Calculated properties

| Compound | Symmetry | Case | measured | Functional | Remark | Result |
|---|---|---|---|---|---|---|
| orthorhombic Mg₂VN₃ | No. 36 | vanadium interstitial | - | r2SCAN with HSE06 band edges | further charges may be stable | unpaired electron number in the q = +4 state 1; unpaired electron number in the q = +3 state 2; unpaired electron number in the q = +1 state 0.00 |
| monoclinic Zr₃NbP₈(102) slab | No. 6 | - | - | DFT (r2SCAN) | - | E_surf 1.14 J/m² |
| Pt3Cu2Ga | Cmmm | - | - | DFT (r2SCAN) | - | imaginary part of the interband dielectric function at 0.5 eV 39; imaginary part of the interband dielectric function at 0.75 eV 21; imaginary part of the interband dielectric function at 1 eV 22; imaginary part of the interband dielectric function at 1.25 eV 19; imaginary part of the interband dielectric function at 1.5 eV 18; imaginary part of the interband dielectric function at 2 eV 18 |
| tetragonal BaNiCuP₂ | No. 119 | - | - | DFT (r2SCAN) | - | bare Drude plasma energy 4.44 eV; minimum unscreened plasma energy over polarizations 2.96 eV; first (lowest) plasmon energy 13.07 eV; solar absorptance αs (opaque) 49 %; daylight transmission at 10 nm thickness 56 %; width of the hyperbolic frequency range 0.00 eV |
| cubic ScMoFe₄ | No. 216 | - | - | DFT (r2SCAN) | - | optical dielectric constant (real part, 633 nm) -6.5; imaginary permittivity ε″ at 633 nm 36 |
| SmCrS3 | Pnma | - | - | DFT (r2SCAN) | - | AFM transition temperature TN with 4f local moments omitted 139 K; mean-field ordering temperature excluding 4f moments 261 K; magnon band width 61 meV; minimum spin-wave velocity 7.3 km/s |
| orthorhombic CaHfO3 | Pnma | - | - | DFT (r2SCAN) | - | Fröhlich α (electrons) 2.81; polaron binding energy for electrons 210 meV; hole Fröhlich coupling constant 3.51; Eb (hole polaron) 266 meV; average energy of the polar longitudinal-optic modes 72 meV |
| orthorhombic Ca₂LaTaN₄ | No. 31 | - | - | DFT (r2SCAN) | - | valence-band separation Ev1 − Ev2 0.06 eV |
| amorphous In47Sn31Ga22 oxide | - | - | - | r2SCAN+rVV10 | a learned potential made the glass | material density 6.554 g/cm³; E 119.043 GPa; ⟨CN_cation⟩ 5.535; average bond length 2.082 Å; formation energy relative to the pure elements -1.826 eV per atom |
| tetragonal La₂Rh₄NiPdB₂ | No. 139 | - | - | DFT (r2SCAN) | - | density of states within about 0.2 eV of the Fermi energy 0.163 states/eV per atom |
| triclinic Ti₁₃S₂₄ | No. 2 | - | - | DFT (r2SCAN) | - | cell volume per atom 19.3 Å3/atom |
| hexagonal LaMn₂Al₉ | No. 191 | - | - | DFT (r2SCAN) | - | La 5d partial density of states at the Fermi level per eV per La atom 0.25; La 4f partial density of states at the Fermi level per eV per La atom 0.13; Mn 3d partial density of states at the Fermi level per eV per Mn atom 0.80; Al 3p partial density of states at the Fermi level per eV per Al atom 0.17 |
| orthorhombic BaNiF₄ | No. 36 | - | volume = 14.59 Å³/atom (296 K, diffraction) | DFT-PBEsol | - | cell volume per atom 14.2 Å3/atom |
| Mn3Si | Pm-3m | - | Mn3Si (Fm-3m): volume = 11.71 Å³/atom (diffraction) | DFT (r2SCAN) | - | cell volume per atom 12.3 Å3/atom |
| monoclinic La₃Au₄In₇ | No. 12 | - | - | DFT (r2SCAN) | - | In 5s electron count per atom (filled states) 1.2; In 5s-band center vs. EF (occupied states) -5.69 eV; In 5p electron count per atom (filled states) 2.1; In 5p-band center vs. EF (occupied states) -2.91 eV |
| rhombohedral BaMgAu₂ | No. 166 | - | - | hybrid DFT (HSE06) | without LO-TO splitting | maximum zone-center phonon frequency (no LO-TO splitting) 237 cm^-1 |
| CaTiS3 | P1 | - | - | r2SCAN with spin–orbit coupling | - | bandgap (r2SCAN, SOC included) 1.12 eV |
| cubic In₇AlSb₈(110) slab | No. 216 | outermost layer In₃AlSb₄, subsurface In₄Sb₄, from the bulk band edges | - | hybrid DFT (HSE06) | - | surface ionisation energy 4.89 eV |
| Sn2P2O7 | C2/c | - | - | r2SCAN with spin–orbit coupling | - | energy separation of the spin-split valence bands 0.00 meV; valence-band spin-splitting strength αv 0.00 eV Å; conduction-band spin splitting Δc 0.00 meV; spin-splitting parameter α of the conduction band 0.00 eV Å |
| triclinic ZnFeP₂O₇ | No. 2 | - | - | r2SCAN+U | - | principal component of the electric field gradient at the zinc site -4.78 ×10²¹ V/m²; Zn-site field-gradient asymmetry parameter 0.39; magnitude of e²qQ/h at the Zn site 14.1 MHz; highest NQR transition frequency for Zn 4.11 MHz; principal component of the electric field gradient at the iron site 14.9 ×10²¹ V/m²; Fe-site field-gradient asymmetry parameter 0.54 |
| monoclinic AgSnO(PO₄) | No. 15 | V_{Ag} | - | r2SCAN with HSE06 band edges | further charges may be stable | unpaired electron number in the q = 0 state 1; unpaired electron number in the q = -1 state 0.00 |
| MnP-type CrAs | - | - | a = 5.652, b = 3.465, c = 6.209 Å (powder X-ray diffraction, on the paper's own axes) | RPBE | - | lattice parameter a 5.679 Å; b 3.696 Å; lattice parameter c 6.251 Å |
| a-La₁₈.₁₈Si₁₈.₁₈O₆₃.₆₄ | - | P_{Si}, mean over sites | - | hybrid DFT (HSE06) | this method failed its lab check; a learned potential made the glass; only 2 of 6 sites gave a value | effective correlation energy U for charge state 0 -2.22 eV |
| rhombohedral CaAuAl₄Ge₂ | No. 166 | neutral Ge_{Au}, 32-atom cell | - | DFT (r2SCAN) | - | average outward displacement of the defect's nearest neighbors 0.083 Å; maximum atomic displacement in the host lattice 0.096 Å |
| cubic K₃Sb | - | Sn_{Sb} | - | r2SCAN+rVV10 with HSE06 band edges | - | emission FWHM at 300 K for hole capture in charge state -1 0.29 eV |
| monoclinic AuAsS₂ | No. 6 | - | - | HSE06+D3 | - | lowest optical phonon frequency at Γ (imaginary shown as negative) 82.92 cm^-1 |
| orthorhombic Co₅RhPt₆ | No. 71 | - | - | DFT (r2SCAN) | - | Co 3d electron count per atom (filled states) 7.6; Co 3d-band center vs. EF (occupied states) -2.85 eV; Rh 4d electron count per atom (filled states) 8.3; Rh 4d-band center vs. EF (occupied states) -2.77 eV; Pt 5d electron count per atom (filled states) 9.0; Pt 5d-band center vs. EF (occupied states) -3.75 eV |
| monoclinic K₂LaYS₄ | No. 10 | - | - | r2SCAN+rVV10 | - | cell volume per atom 27.1 Å3/atom |
| BaGeP2 | I-42d | - | - | r2SCAN+rVV10 shifted to the HSE06 gap | - | static index of refraction (electronic only) 3.10; clamped-ion dielectric permittivity ε(∞) 9.61; index of refraction n for 589 nm light 3.69; birefringence in the long-wavelength limit 0.369; birefringence at 589 nm 0.354; optical absorption edge at 1 μm⁻¹ (direct transitions only) 2.10 eV |
| monoclinic C₂H₁₀As₂N₂O₄ | No. 15 | S_{O}, site 8f at 0.2 0.1 0.2, in equilibrium with the phases into which the crystal would decompose | - | r2SCAN+rVV10 with HSE06 band edges | further charges may be stable | formation energy (charge +1, Fermi level at VBM) -0.31 eV; formation energy (charge 0, Fermi level at VBM) 0.34 eV |
| Ti2Nb2WRu3 | P4mm | P4mm order with 33% unlike pairs | - | DFT-PBEsol | - | density of states within about 0.4 eV of the Fermi energy 0.623 states/eV per atom; relative energy taking the P4mm atomic ordering with 17% unlike-species pairs as zero -11.71 meV per atom |
| rhombohedral Pt₂Te₃ | No. 166 | - | - | r2SCAN+rVV10 | - | pressure dependence ∂νi/∂P of the highest-frequency vibration 1.9 cm-1/GPa; Grüneisen parameter of the highest-frequency mode 0.56; lowest Grüneisen parameter among modes from 50 cm-1 upward 0.1; B0 52 GPa |